Task: estimate the r2SCAN meta-GGA result for FeGa2Se4 (I-42m).
Answer: bulk modulus 44 GPa

Task: estimate the r2SCAN+rVV10 result for BaMgSb2 (I4/mmm).
Answer: bulk modulus 39 GPa

Q: What does Stillinger-Weber (force field) give for the zinc cadmium mercury selenide ZnCd<sub>2</sub>HgSe<sub>4</sub> (Cm)?
A: The bulk modulus is 57 GPa.

Task: estimate the r2SCAN meta-GGA result for BaNi8P4 (I4/m).
Answer: bulk modulus 154 GPa

Q: What does r2SCAN+rVV10 give for BN (P-6m2)?
A: The bulk modulus is 146 GPa.
As measured, BN (zinc blende, F-43m) has a bulk modulus of 400 GPa (Brillouin scattering).

Q: What does DFT (PBEsol) give for Cs5AgO2Te (P4/mmm)?
A: The bulk modulus is 20 GPa.

Task: estimate the DFT (PBEsol) result for V<sub>2</sub>MoRu intermetallic (Fm-3m).
Answer: bulk modulus 265 GPa

Task: estimate the r2SCAN meta-GGA result for the yttrium ruthenium tin carbide Y<sub>2</sub>RuSnC (P4/mmm).
Answer: bulk modulus 114 GPa

Task: estimate the r2SCAN meta-GGA result for Ba<sub>2</sub>AgAl<sub>3</sub> intermetallic (Cm).
Answer: bulk modulus 34 GPa

Q: What does r2SCAN meta-GGA give for Ni4TmP2 (P42/mnm, no. 136)?
A: The bulk modulus is 188 GPa.

Q: What does r2SCAN meta-GGA give for Ca2CuGa3Al4 (P-4m2)?
A: The bulk modulus is 69 GPa.

Q: What does r2SCAN meta-GGA give for CaRh2B2N (I4/mmm)?
A: The bulk modulus is 197 GPa.

Q: What does r2SCAN meta-GGA give for Ce(CO3)2 (I-42d)?
A: The bulk modulus is 106 GPa.

Task: estimate the r2SCAN+rVV10 result for the cesium yttrium bromide Cs<sub>3</sub>Y<sub>2</sub>Br<sub>9</sub> (R-3c).
Answer: bulk modulus 16 GPa

Q: What does r2SCAN+rVV10 give for BiSb3O6 (P4332)?
A: The bulk modulus is 30 GPa.

Task: estimate the r2SCAN+rVV10 result for trifluorosulfonium tetrafluoroborate (I23).
Answer: bulk modulus 5 GPa

Q: What does r2SCAN meta-GGA give for the radium lead fluoride RaPbF<sub>6</sub> (R-3)?
A: The bulk modulus is 38 GPa.

Q: What does DFT (PBEsol) give for ScAu<sub>4</sub>In intermetallic (Cmmm)?
A: The bulk modulus is 136 GPa.

Task: estimate the r2SCAN meta-GGA result for the cobalt iron sulfide CoFeS<sub>4</sub> (P2<sub>1</sub>/c).
Answer: bulk modulus 130 GPa

Q: What does r2SCAN+rVV10 give for the cesium silver bromide CsAgBr<sub>2</sub> (Cmcm)?
A: The bulk modulus is 22 GPa.

Q: What does r2SCAN meta-GGA give for the barium gold germanide Ba<sub>3</sub>Au<sub>4</sub>Ge<sub>4</sub> (Immm)?
A: The bulk modulus is 61 GPa.

Task: estimate the r2SCAN meta-GGA result for Y<sub>3</sub>Rh<sub>2</sub>In intermetallic (P4/mmm).
Answer: bulk modulus 88 GPa

Task: estimate the DFT (PBEsol) result for AgCu2PS4 (I-42m).
Answer: bulk modulus 85 GPa

Task: estimate the r2SCAN meta-GGA result for La6CoRuIn2 (Fm-3m).
Answer: bulk modulus 48 GPa